Calculated properties

AgPuO4 (C2/m) / r2SCAN+U / calculated energy gap including spin-orbit interaction 0.00 eV
Dy8Si8O27 (P2/m, no. 10) / hybrid DFT (HSE06) (remark: 4f levels left out) / calculated energy gap including spin-orbit interaction 5.33 eV
Pd4Au5Bi (C2/m, no. 12) / hybrid DFT (HSE06) / calculated energy gap including spin-orbit interaction 0.00 eV
Ca8As3PI4 (R-3m, no. 166) / r2SCAN+rVV10 / calculated energy gap including spin-orbit interaction 1.71 eV
ZnGexSi1−xP2 (x = 0.625) (I-42d, no. 122), disordered solid solution / hybrid DFT (HSE06) / calculated energy gap including spin-orbit interaction 1.93 eV / calculated min. direct gap 2.00 eV / calculated bowing parameter b of the energy gap 0.08 eV
Cs4CaCd3F12 (Im-3m, no. 229) / hybrid DFT (HSE06) / calculated energy gap including spin-orbit interaction 5.99 eV
BaAu2In (R-3m, no. 166) / DFT (r2SCAN) / calculated energy gap including spin-orbit interaction 0.00 eV
Sr2Zn4GaSn3 (P-4m2, no. 115) / DFT (r2SCAN) / calculated energy gap including spin-orbit interaction 0.00 eV
Sr2AuGa3Ge4 (P-4m2) / DFT (r2SCAN) / calculated energy gap including spin-orbit interaction 0.00 eV
Bi0.5Sb0.5O2 (C2/c), random alloy / hybrid DFT (HSE06) / calculated energy gap including spin-orbit interaction 2.18 eV
LaAuZnGe2 (I-4m2, no. 119) / DFT (r2SCAN) / calculated energy gap including spin-orbit interaction 0.00 eV
HfZr2InC (P4/mmm, no. 123) / DFT (r2SCAN) / calculated energy gap including spin-orbit interaction 0.00 eV
Zr5Au3S (P63/mcm, no. 193) / DFT (r2SCAN) / calculated energy gap including spin-orbit interaction 0.00 eV
Ba4CaZr5O15 (P4/m, no. 83) / hybrid DFT (HSE06) / calculated energy gap including spin-orbit interaction 4.69 eV
Fe2RuIr6 (P-1, no. 2) / DFT (r2SCAN) / calculated energy gap including spin-orbit interaction 0.00 eV
CdSiAs2 (I-42d) / dielectric-dependent hybrid r2SCAN / calculated Eg^SOC 1.57 eV [experiment: band gap = 1.6 eV]
YTaSi (I4/mmm, no. 139) / DFT (r2SCAN) / calculated energy gap including spin-orbit interaction 0.00 eV
Sc3IrIn3Ge2 (P-62m, no. 189) / DFT (r2SCAN) / calculated energy gap including spin-orbit interaction 0.00 eV
LaCo2SnSb (P4/nmm, no. 129) / DFT (r2SCAN) / calculated energy gap including spin-orbit interaction 0.00 eV
LaFeSb2 (Pmma, no. 51) / DFT (r2SCAN) / calculated energy gap including spin-orbit interaction 0.00 eV
AgAu6Al2 (Amm2, no. 38) / DFT (r2SCAN) / calculated energy gap including spin-orbit interaction 0.00 eV
CuPdSbS3 (P212121, no. 19), temperature: 600, carriers: holes, doping: 19 / r2SCAN's bands with HSE06's correction to the gap (with spin-orbit coupling) / calculated energy gap including spin-orbit interaction 1.24 eV
Y3Ni8Pt (R3m, no. 160) / DFT (r2SCAN) / calculated energy gap including spin-orbit interaction 0.00 eV
Y3Mg3CuAuZn (P-6, no. 174) / DFT (r2SCAN) / calculated energy gap including spin-orbit interaction 0.00 eV